Simulation summary

hexagonal CeNi2Al3 (space group P6/mmm, #191); PBE+D3; volume 15.8 Å³ per atom
Se_N at the Pt(001)/GaN(0001) interface, 1.42×10¹⁴ atoms/cm²; HSE06 (remark: the reference site may not be converged; a lone dopant may differ; an idealized interface; the same calculation in r2SCAN failed its lab check on Si and Ge); segregation energy (from the interior of GaN) -2.42 eV
orthorhombic CsLu2Cu3Se5 (space group Cmcm, #63); r2SCAN; electronic permittivity by r2SCAN 7.78
cubic TiW7 (space group Im-3m, #229), for T = 600 K; r2SCAN; cubic forces at classical thermal displacements percent of harmonic 10; four phonon percent of heat carrying phonons scattering 10
Hf2TiSe6, Sb atom occupying a Ti lattice site in a sheet, site fraction 1/4; r²SCAN+D3(BJ); work function 5.85 eV
rhombohedral Au2GeSb (space group R-3m, #166); SevenNet-0 (machine-learned potential) (remark: doubtful: it relaxed to a cell whose proportions differ from the given one's by over 8%); lowest optical phonon at the zone centre (negative if imaginary) 64.32 cm⁻¹
orthorhombic Sc2HfRh (space group Cmcm, #63); r2SCAN; quadrupole coupling size (Hf) 1504 MHz; highest NQR line (Hf) 298 MHz; field gradient Vzz (Rh) 11.1 ×10²¹ V/m²; field gradient's asymmetry (Rh) 0.19
orthorhombic Na2ZnSiO4 (sodium zinc orthosilicate) (space group Pna21, #33); r2SCAN; refractive indices for light polarised (along a) 1.629; refractive indices for light polarised (along b) 1.622; refractive indices for light polarised (along c) 1.612
orthorhombic Cu2HgSiS4 (space group Pmn21, #31), Li atom occupying a Hg lattice site, growth conditions most conducive to defect formation; r²SCAN with HSE06 band edges; formation energy with Fermi level at valence band top (charge 0) 0.76 eV; formation energy with Fermi level at valence band top (charge -1) 0.82 eV
bixbyite indium oxide (space group Ia-3, #206); r2SCAN; energy of formation -1.84 eV per atom [experiment: formation enthalpy -925.8 kJ/mol, or -1.919 eV/atom (298 K, Kubaschewski thermochemical tables)]
InMoOF2 (space group P4/mmm); r²SCAN+U; nearest neighbours (Mo–O) 2.05 Å; nearest neighbours (Mo–F) 2.13 Å; nearest neighbours (In–F) 2.96 Å
rhombohedral HgZnTeS (space group R3m, #160); r²SCAN+rVV10; volume 26.7 Å³ per atom
triclinic MgMnV(PO4)2F2 (space group P-1, #2); r²SCAN+U; bulk over shear modulus 1.77; longitudinal sound speed 7.47 km/s; transverse sound speed 4.24 km/s; mean sound speed 4.71 km/s; Debye temperature 615 K; minimum lattice thermal conductivity 1.7 W/(m K)
cubic Ba2RuZnO6 (space group Fm-3m, #225), -2% strain applied along the [111] axis; HSE06 (remark: not the ground state); volume 12.9 Å³ per atom
Cu3TaS3Te (space group R3m); N12-SX; calculated smallest direct gap 3.128 eV
inverse spinel copper(II) gallate (space group Imma, #74), for T = 300 K; r2SCAN; frequency below which heat is carried in 100 nm grains (50%) 105 cm-1; frequency below which heat is carried in 100 nm grains (90%) 263 cm-1
orthorhombic Li3UO3N (space group Fmmm, #69), temperature: 300; PET-OMat, anharmonic (SCPH), on a structure that the potential relaxed and DFT didn't; lowest static frequency in the superlattice at 300 K by SCPH in a learned potential 37 cm⁻¹; static frequency of the softest mode that doubles the cell at 300 K by SCPH in a learned potential 37 cm⁻¹; anharmonicity σ, with zero-point motion, at 300 K by SCPH in a learned potential 0.25; vibrational free energy at 300 K by SCPH in a learned potential 37.6 meV per atom; temperature from which it is stable by SCPH in a learned potential 0.0 K; anharmonicity σ, without zero-point motion, at 300 K by SCPH in a learned potential 0.24
orthorhombic CaPtAg (space group Cmcm, #63); r2SCAN; plasma frequency 5.39 eV; rms Fermi velocity 8.93 ×10⁵ m/s; resistivity times mean free path 15.5 ×10⁻¹⁶ Ω m²; lowest plasma frequency 3.97 eV; highest plasma frequency 6.39 eV; resistivity times mean free path along best axis 11.6 ×10⁻¹⁶ Ω m²
Hf-Si-Al-O-N glass (cation ratio Hf:Si:Al = 55:34:11, N/(N+O) = 0.5); r²SCAN+rVV10 (remark: a learned potential made the glass; this method failed its lab check; its conductivities tend to be low); Allen-Feldman thermal conductivity (100 K) 0.320 W/(m K); Allen-Feldman thermal conductivity (150 K) 0.451 W/(m K); Allen-Feldman thermal conductivity (200 K) 0.557 W/(m K); Allen-Feldman thermal conductivity (250 K) 0.639 W/(m K); Allen-Feldman thermal conductivity (400 K) 0.787 W/(m K); Allen-Feldman thermal conductivity (500 K) 0.837 W/(m K)
B2 ScPd; anisotropic Eliashberg theory in r²SCAN; superconducting temperature by anisotropic Eliashberg theory in r2SCAN, with any correction for spin-orbit coupling 0.0 K
Rh2Zn4GeSi (space group P-6m2); r2SCAN (remark: metallic, and in good metals electrons carry most of the heat); electronic thermal conductivity by Wiedemann Franz at 300 K (PBEsol) 39 W/(m K); bulk over shear modulus 2.38; longitudinal sound speed 5.32 km/s; transverse sound speed 2.76 km/s; mean sound speed 3.09 km/s; Debye temperature 375 K; minimum lattice thermal conductivity 1.0 W/(m K)
La3Pd2Pt (space group Cmmm); r2SCAN; permittivity at 633 nm (ε1) 5.9; permittivity at 633 nm (ε2) 17
NdCrS3 (space group Pnma); r2SCAN; bulk modulus 94 GPa
SrZnPF (space group P4/nmm); r²SCAN+SOC (remark: The undoped crystal's own electrons and holes change the coefficient by 10 μV/K or more up to 10¹⁸ per cm³ at 900 K, and the second set's often at heavier doping and lower temperature too. Those values hang on the gap, and on giving electrons and holes the same relaxation time. r2SCAN usually makes a gap too narrow. HSE06 gives these bands a gap of 1.69 eV); undoped Seebeck coefficient (600 K) -340 μV/K; undoped Seebeck coefficient (900 K) -195 μV/K